Computed values

1. rutile OsO2: r2SCAN average QTAIM charge of Os 2.01 e, average QTAIM charge of O -1.00 e
2. Ca5Si2O8(CO3) [P21/c], B on Si's site, site 4e at 0.44 0.22 0.37, in the growth that favours it most: r2SCAN with HSE06 band edges formation energy ΔE_f with the Fermi level at the center of the bandgap -0.23 eV
3. orthorhombic perovskite-structured NaTaO3(001) with a Nb(110) overlayer: r2SCAN+rVV10 (remark: this method failed a lab check: a work of adhesion's change between two substrates) work of separation 1.91 J m⁻², work of adhesion (capped at twice the metal surface energy) 1.91 J m⁻², equilibrium contact angle 103 deg
4. C5H6IN3O2 [P212121]: r2SCAN+rVV10 computed smallest same-k valence-to-conduction gap with SOC 1.51 eV; vs experimental value: optical gap = 2.53 eV (UV-Vis transmission cutoff)
5. Zr2IrGa [P21/m]: r2SCAN zz component of the Ga electric-field-gradient tensor in its principal axis system 9.14 ×10²¹ V/m², quadrupole asymmetry parameter for gallium 0.30, magnitude of e²qQ/h at the Ga site 37.8 MHz, highest-frequency Ga NQR line 19.2 MHz
6. Ga1 O4 V1 [C2/m, No. 12]: r2SCAN+U, of the electrons alone, at long wavelengths double refraction 0.346, optical refractive index 2.254
7. Cd1 Cu2 S2 Se2 Si1 [C2, No. 5], H interstitial defect (H_i), optimal growth conditions for forming the defect: r2SCAN with HSE06 band edges energy of formation for net charge +1 with the electron chemical potential at the VBM 0.90 eV, energy of formation for net charge -1 with the electron chemical potential at the VBM 2.97 eV
8. Mn1 Ni1 Si1 [P21/m, No. 11]: r2SCAN net magnetic moment μ 1.05 Bohr magnetons per atom; vs experimental value: Mn1 Ni1 Si1 (Pnma): saturation moment per atom = 0.773 μB (300 K, at 20 kOe)